First-principles data

Y2CuInS4 (Cmcm) by r2SCAN => phonon cutoff frequency 341 cm⁻¹, ω_LO,max at Γ 341 cm⁻¹, mean phonon frequency 169 cm⁻¹, Debye temperature Θ_D based on the mean phonon frequency ⟨ω⟩ 324 K, width of the widest forbidden frequency range between phonon bands 23 cm⁻¹, ZPE 31.4 meV atom⁻¹
Ti2Ir9Zn (P4/mmm), neutral Ti vacancy, Ti-rich by r2SCAN => E_f 5.65 eV
CsTm(SeO3)Cl2 (P21/c) by r2SCAN => C46 -2.3 GPa
Y2TaPt9 (P4/mmm) by r2SCAN => (ρλ)_max (worst transport axis) 26.5 ×10⁻¹⁶ Ω m²
Ag2CuRhO4 (P2/m) by r2SCAN => C11 218 GPa, C12 92.5 GPa, C13 112 GPa, C22 218 GPa, C23 113 GPa, C33 373 GPa
cubic GaN(110) covered by rhombohedral Bi2Te3(0001) by r²SCAN+rVV10 with HSE06 band edges => conduction band offset E_c(Bi2Te3) − E_c(GaN) -1.97 eV
P213 PtAl(110) on P-4m2 AlGaAs2(100) [zincblende (110)] by r²SCAN+rVV10 with HSE06 band edges (remark: this method failed a lab check: a barrier's change between two metals on one substrate) => electron injection barrier 0.98 eV, hole injection barrier 0.77 eV
Ba3CrSb2O9 (P-3m1) by r²SCAN+U => DOS at the Fermi level 0.077 per eV per atom
HfRhPt6 (P4/mmm) by r2SCAN => Rh spin moment magnitude (with SOC) 0.83 μB, Pt spin moment magnitude (with SOC) 0.13 μB, total spin magnetization with SOC 1.54 μB per formula unit
Ho4PdGa12 (Im-3m) by r2SCAN => ħω_max 26 meV
YMg3Al8 (P3m1) by r2SCAN => E_form -0.16 eV per atom
LaRhSi3 (I4mm) by r2SCAN => bulk modulus K 122 GPa
Ta2TiCo9 (P-3m1), +3% biaxial strain in the (0001) plane, other dimensions held by EAM (force field) => lowest optical-branch frequency at the BZ center (negative for an imaginary mode) 84.48 cm⁻¹
AgIn12Bi3 (P4/mmm) by r2SCAN => density of states at the Fermi energy including spin-orbit interaction 0.44 per eV per atom
uranyl metaborate (C2/c), calculated at 300 K by r²SCAN+rVV10 => frequency at 50% cumulative lattice thermal conductivity 81 cm⁻¹, frequency at 90% cumulative lattice thermal conductivity 670 cm⁻¹
BaSnS3 (Pnma) by HSE06 => calculated minimum direct energy gap 1.93 eV, calculated E_g (with SOC) 1.68 eV
ludlockite PbFe4As10O22, biaxial ε_∥ = +0.5%, (001) plane by r²SCAN+rVV10 (remark: not the ground state) => longest Pb–X distance (X = first-shell neighbor) 2.905 Å
AgV6O15 (P-1) by r²SCAN+U => saturation magnetization 0.045 T, spin polarisation at the Fermi level 100 %
C11b tungsten disilicide by RPBE => second-order elastic constant C33 518 GPa, second-order elastic constant C44 195 GPa, second-order elastic constant C66 194 GPa; vs measured: C33 = 552.3 GPa, C44 = 211.6 GPa, C66 = 217.5 GPa
Ba2Au3Pb (Pmm2) by PBEsol => E_form -0.61 eV per atom
LiPuBr4 (P2/m) by r²SCAN+rVV10 => E_form -1.82 eV per atom
lutetium nickel borocarbide (I4/mmm) by BLYP => G_iso 68.0 GPa, polycrystalline elastic modulus E 180 GPa, isotropic Poisson's ratio 0.325, second-order elastic constant C11 255 GPa, second-order elastic constant C12 138 GPa, second-order elastic constant C13 118 GPa; vs measured: C11 = 293.9 GPa (77 K, ultrasonic phase method), C12 = 163.4 GPa (77 K, ultrasonic phase method)
CaPd3Ge (P4mm) by r2SCAN => PDOS(E_F) of calcium 3d orbitals per eV per atom of Ca 0.13, PDOS(E_F) of palladium 4d orbitals per eV per atom of Pd 0.13, PDOS(E_F) of germanium 4s orbitals per eV per atom of Ge 0.033, PDOS(E_F) of germanium 4p orbitals per eV per atom of Ge 0.31
Mg2Cd2Te3Se (C2), N-for-Se substitution (N_Se), at the allowed chemical potentials that minimize its formation energy by r²SCAN+rVV10 with HSE06 band edges (remark: further charges may be stable) => defect formation energy at the valence band maximum (q = 0) 2.54 eV, defect formation energy at the valence band maximum (q = -1) 2.87 eV
(10-11) rubidium hexafluoroantimonate surface (R-3), outermost layer half a plane of Rb, subsurface F by r2SCAN => out-of-plane displacement of outer rubidium atoms (positive away from the slab centre) -0.42 Å
Au3In2 (P-3m1) by MACE-MPA-0 (machine-learned potential) => average volume per atom 22.1 Å³ per atom
CsCuZrSe3 (Cmcm) by r²SCAN+rVV10 => bulk modulus K 40 GPa
ScOs2BC2 (P63/mmc) by r2SCAN => net magnetization 0.00 μ_B/atom
C16H10S2 (P-1) by HSE06 => calculated band gap E_g 3.69 eV
MgCdZn2Se4 (Pmm2) by vdW-DF-C09 => electron effective mass m* 0.12 m_0
Ca3Y7Co9RuC10 (P2), double counting: fixed, bands: r2scan, kelvin: 600 by r²SCAN+DMFT at 600 K with a fixed double counting, paramagnetic => paramagnetic DMFT band gap 0.0 eV, largest long-lived local moment along one axis in paramagnetic DMFT 0.65 μB, maximum instantaneous local moment along a single axis (DMFT) 1.49 μB
Sc3O2S2 (R-3m) by PBEsol => ω_log 33.8 meV, London penetration depth λ_L in the clean limit 95 nm, clean-limit coherence length 10 nm, Fermi-surface variation of the superconducting energy gap Δ 117 %, twice the first moment of the Eliashberg function α²F(ω) 1490 meV²